First-principles data

compound  space group  case  functional  remark  result  observed
Cs2Pb2I2Cl3Br  Amm2  -  PET-OMat-S (machine-learned potential)  -  lowest optical phonon at the zone centre (negative if imaginary) 10.61 cm⁻¹  -
Pt2ZnSi2  No. 12  -  r²SCAN  -  electron-phonon coupling constant λ 0.396; electrons' mean free path at 300 K 9.062 nm  -
Rb2PdSe2  Immm  (011) surface, ending in Rb over Se, from the bulk band edges  r2SCAN+rVV10  -  surface ionization energy 3.31 eV  -
Au5TiSc4  No. 123  -  r²SCAN  -  states at Fermi level with spin-orbit coupling 0.64 per eV per atom  -
cubic Ge(100)/cubic BaSnO3(100) heterostructure  -  -  r2SCAN+rVV10 with HSE06 band edges  -  valence offset (film less substrate) 2.83 eV; conduction offset (film less substrate) 0.917 eV  -
FeInAs2O8  No. 119  (101) surface, In-terminated, with 2 O beneath, from the bulk band edges  r2SCAN+U  -  surface electron affinity 6.11 eV  -
RhNi6Mo  No. 69  -  r²SCAN  -  resistivity times mean free path along worst axis 15.6 ×10⁻¹⁶ Ω m²  -
Zn2AuAgZr2  No. 187  -  HSE  without LO-TO splitting  highest zone-center phonon frequency 234 cm-1  -
ordered Mg1.5Cd0.5Hf2Co3  No. 6  -  GGA-PBEsol  -  calculated band gap 0.00 eV  -
ReLaRb2N4  No. 82  -  r²SCAN  -  distance to the next valence band 0.00 eV  -
ordered In0.5Ga0.25Al0.25P0.75Sb0.25  No. 8  -  PET-OMAD-S (machine-learned potential)  without LO-TO splitting  highest zone-center phonon frequency 382 cm-1  -
CuPd2Co  No. 166  -  r²SCAN  -  interband ε2 (3 eV) 11; interband ε2 (5 eV) 4.9  -
trigonal TiS2(0001)/monoclinic MnPS3(001) heterostructure  -  -  r2SCAN+rVV10 with HSE06 band edges  -  valence offset (film less substrate) 0.58 eV; conduction offset (film less substrate) -1.80 eV  -
CrGaCu2O4  No. 164  (10-11) surface, terminated by a half layer of O, with a half layer of CuO, a half layer of Cr, a half layer of CuO, a half layer of O and Ga beneath  r2SCAN+U  -  surface energy 1.42 J/m2  -
Zn2PtMn  No. 225  (331) surface  r²SCAN  -  surface energy 1.45 J/m2  -
Zn3ZrSc2  No. 164  -  r²SCAN  -  electrons per atom (filled shells, Sc 3d) 2.1; band centre from the Fermi level (filled shells, Sc 3d) -1.52 eV; electrons per atom (filled shells, Zr 4d) 3.6; band centre from the Fermi level (filled shells, Zr 4d) -1.61 eV; electrons per atom (filled shells, Zn 3d) 9.9; band centre from the Fermi level (filled shells, Zn 3d) -7.20 eV  -
gillespite II (FeBaSi4O10)  -  -  r2SCAN+U  -  energy above hull 0.0 meV/atom; density 3.41 g/cm³  FeBaSi4O10 (gillespite, P4/ncc): density 3.402 g/cm³
BaSi(PO4)2  C2/m  Mn on Si's site, in the growth that favours it most  r2SCAN with HSE06 band edges  -  formation energy with Fermi level at valence band top (charge -1) 3.37 eV; formation energy with Fermi level at valence band top (charge -2) 8.32 eV  -
SrK2Cl4  No. 55  -  r2SCAN+rVV10  -  mean electron effective mass 0.48 m_e  -
OsRu2Ba3O9  No. 166  -  r²SCAN  -  formation energy -2.02 eV/atom  -
Ra2AtBrF2  P4mm  -  r2SCAN+rVV10 shifted to the HSE06 gap  -  refractive index at 589 nm (across c) 1.93; refractive index at 589 nm (along c) 1.91  -
Al9KO14  No. 14  -  r²SCAN  -  energy above hull 16 meV/atom; cohesive energy 6.26 eV/atom; density 3.24 g/cm³  -
Ge3SSeTe4  No. 156  on the lattice of Hf3SSeTe4  rVV10  -  mean distance to the nearest neighbour 2.824 Å; mean distance from the Ge site to its first shell of neighbours 2.879 Å  -
indium niobate  No. 13  at 600 K  r²SCAN  -  cubic forces at classical thermal displacements percent of harmonic 21; four phonon percent of heat carrying phonons scattering 8; tunnelling percent of conductivity 13  -
BeHgS2  No. 33  Be vacancy  HSE  -  transition level above valence band (+2/0) 0.77 eV; transition level below conduction band (+2/0) 1.80 eV; transition level above valence band (0/-2) 1.11 eV; transition level below conduction band (0/-2) 1.46 eV  -
AgPd3  No. 25  -  r²SCAN  -  net magnetic moment 0.06 μB/atom  -
RuRhSrO6  No. 149  -  r²SCAN  -  net magnetic moment 0.00 μB/atom  -
ZrSe3  Cmcm  holes  r2SCAN + SOC  The undoped crystal's own electrons and holes change the coefficient by 10 μV/K or more up to 10¹⁹ per cm³ at 600 K and up to 10²⁰ at 900 K, and the second set's often at heavier doping and lower temperature too. Those values, of which some even have their sign reversed, hang on the gap, and on giving electrons and holes the same relaxation time. r2SCAN usually makes a gap too narrow  highest power factor over relaxation time (300 K) 8.6 ×10¹⁰ W/(m K² s); highest power factor over relaxation time (600 K) 20 ×10¹⁰ W/(m K² s); highest power factor over relaxation time (900 K) 34 ×10¹⁰ W/(m K² s)  -
scandium disilicate  No. 14  -  r2SCAN+rVV10  -  formation energy -3.40 eV/atom  -
Cs3(B12H12)I  R-3m  -  r²SCAN  -  volume 14.2 Å³/atom  volume 14.07 Å³/atom (diffraction)
CsAgB2F8  No. 148  -  r²SCAN  -  electrons per atom (filled shells, Cs 5p) 6.0; band centre from the valence band top (filled shells, Cs 5p) -5.97 eV; electrons per atom (filled shells, Ag 4d) 10; band centre from the valence band top (filled shells, Ag 4d) -0.39 eV; electrons per atom (filled shells, B 2p) 0.8; band centre from the valence band top (filled shells, B 2p) -6.63 eV  -
InBa4Sb3O12  No. 141  -  r2SCAN+rVV10  -  volume 14.7 Å³/atom  -